- Rh1 Ru1 Se4 Ti1 (space group Cm): DFT-r2SCAN G 45.5 GPa, modulus of elasticity in tension 119 GPa, Poisson's ratio (μ) 0.31, ρ 7.29 g/cm3, K 100 GPa
- C₄H₈N₂OS (space group P2₁/c): DFT (LDA) mean atomic volume 8.6 Å3/atom [measured: volume = 10.29 Å³/atom (298 K, diffraction)]